Simulation summary

Task: estimate the HSE06 result for tetragonal Ge2HgLi4Pt [No. 115].
Answer: theoretical energy band gap 0.00 eV

Q: What does RPBE give for a (10-1) slab of monoclinic AlNiO2 [No. 12]?
A: The E_ad of O using RPBE is 1.51 eV, the ΔE_ads(CO) at the RPBE level is -0.84 eV and the RPBE adsorption energy difference ΔE_O − ΔE_CO is 2.35 eV.

Task: estimate the LDA result for tetragonal Ga2Te5 [No. 87].
Answer: theoretical largest energy gap near the Fermi level 0.924 eV and theoretical E_gap (HOMO-LUMO) 0.924 eV
As measured, Ga2Te5 (I4/m) has a smallest direct gap of 1.36 eV (film, optical absorption corrected for scattering).

Q: What does r2SCANh give for trigonal Mg2O3V [No. 164]?
A: The magnetic moment per atom is 0.00 μB/atom.

Task: estimate the LDA result for Ag substituting for W in scheelite-type BaWO4 [I41/a] (1 in 4) (remark: doubtful: it includes the strain energy of another functional's geometry).
Answer: substitutional energy 14.23 eV

Task: estimate the r2SCAN+rVV10 result for the 119Sn Mössbauer spectrum of monoclinic Br6Rb2SnSr [No. 14].
Answer: isomer shift at Sn nuclei (CaSnO3 or SnO2 standard) 4.26 mm/s, Sn Mössbauer ΔE_Q -0.11 mm/s, EFG tensor eigenvalue V_zz for Sn 1.27 ×10²¹ V/m² and (V_xx − V_yy)/V_zz at the Sn site 0.39

Task: estimate the MS-PBEl result for the point defect S_Te in cubic FNa3Te [No. 221] (sublattice concentration 1/8) (remark: doubtful).
Answer: 193 nm refractive index 1.854 and extinction coefficient at 193 nm 1.655

Q: What does r2SCAN give for monoclinic As2HKO6 [No. 14]?
A: The number of 4p electrons per arsenic atom in filled states is 1.2, the barycentre of the filled part of the As 4p band referenced to the valence band edge E_v is -5.13 eV, the number of 2p electrons per oxygen atom in filled states is 5.0 and the barycentre of the filled part of the O 2p band referenced to the valence band edge E_v is -2.39 eV.

Q: What does r2SCAN give for orthorhombic LaO3Rb3 [No. 74]?
A: The electron effective mass m* is 0.53 m₀.

Task: estimate the HSE06 result for tetragonal Hf3O8Si [No. 121].
Answer: theoretical smallest direct band-gap energy E_g,dir 6.57 eV

Q: What does r2SCAN+rVV10 give for fcc Cu(100)/cubic AlAs(100) (remark: this method failed a lab check: work of separation)?
A: The work of separation W_sep is 2.35 J/m^2.

Q: What does r2SCAN give for Ge on Zr's site next to a vacancy of Zr in monoclinic ZrO2 [P21/c] (remark: the host may rearrange around Ge_Zr–v_Zr(0); the host may rearrange around Ge_Zr–v_Zr(-2))?
A: The (2-/0) transition level above the valence band is 1.11 eV.

Task: estimate the r2SCAN+rVV10 shifted to the HSE06 gap result for triclinic C24H28N4O14 [No. 1].
Answer: refractive index at 589 nm for light polarized at 28° to b 1.56, refractive index n for 589 nm light polarised at 37° to the c axis 1.82 and RI at 589 nm (vibration direction 48° from a) 1.96

Task: estimate the r2SCAN+rVV10 result for a (310) slab of tetragonal AgBr4Cl2Cs2Ga [No. 139] (remark: perhaps lowered by a distortion).
Answer: surface energy per unit area 0.27 J/m^2

Q: What does r2SCAN+rVV10 with HSE06 band edges give for Tl on Cu's site in TlCuThSe3 [Cmcm] (remark: further charges may be stable)?
A: The emission linewidth at 300 K for electron capture by the +2 charge state is 0.39 eV.

Q: What does r2SCAN+U give for trigonal Co5Ni18O24 [No. 164]?
A: The theoretical energy band gap is 2.49 eV.

Q: What does HSE06 give for monoclinic O2Si [No. 5] ((010) in-plane biaxial strain of -0.8%)?
A: The lowest zone-center optical phonon frequency (negative if imaginary) is 34.85 1/cm.

Q: What does r2SCAN give for cubic Nb6PtRh [No. 200]?
A: The EFG tensor eigenvalue V_zz for Nb is 8.79 ×10²¹ V/m², the (V_xx − V_yy)/V_zz at the Nb site is 0.14, the magnitude of the Nb quadrupole coupling constant is 68.0 MHz, the highest nuclear quadrupole resonance frequency of niobium is 11.3 MHz, the EFG tensor eigenvalue V_zz for Rh is 0.00 ×10²¹ V/m² and the EFG tensor eigenvalue V_zz for Pt is 0.00 ×10²¹ V/m².

Q: What does r2SCAN + spin-orbit coupling give for rhombohedral Cr3InMg2S8 [No. 166]?
A: The magnetocrystalline anisotropy constant is -0.081 MJ/m³ and the anisotropy energy E_ani is -0.046 meV per magnetic atom.

Q: What does r2SCAN+rVV10 give for monoclinic Au2CaF12 [No. 5]?
A: The elastic stiffness constant C44 is 8.0 GPa, the elastic stiffness constant C55 is 12.4 GPa, the elastic stiffness constant C66 is 6.6 GPa, the elastic stiffness constant C15 is 3.5 GPa, the elastic stiffness constant C25 is -4.5 GPa and the elastic stiffness constant C35 is -2.2 GPa.

Q: What does r2SCAN give for monoclinic CLi2O3?
A: The average vibrational frequency of the lithium atoms is 426 1/cm, the average vibrational frequency of the carbon atoms is 1020 1/cm and the average vibrational frequency of the oxygen atoms is 509 1/cm.

Q: What does HSE06 give for tetragonal GeSi [No. 115] ((100) in-plane biaxial strain of +1.5%)?
A: The theoretical smallest valence-to-conduction band gap at the same k-point is 1.080 eV, the median photon energy hν for optical transitions is 4.516 eV, the E_strained − E_unstrained is 5.612 meV/atom and the mean in-plane stress σ_∥ (positive = tensile) is 2.898 GPa.

Task: estimate the PBEsol result for tetragonal Ge4Ni3Y2Zn [No. 115] (at 16 GPa).
Answer: theoretical energy band gap 0.00 eV

Q: What does r2SCAN shifted to the HSE06 gap give for monoclinic CsO9S2V [No. 14]?
A: The direct absorption onset at α = 1 μm⁻¹ is 3.34 eV, the theoretical absorption edge offset above E_g is 0.00 eV, the direct absorption onset at α = 10 μm⁻¹ is 3.74 eV, the linear absorption coefficient (direct transitions, 589 nm) is 0.00 per μm and the ideal solar cell efficiency for a 0.5 μm thick absorber with direct absorption only is 2.0 %.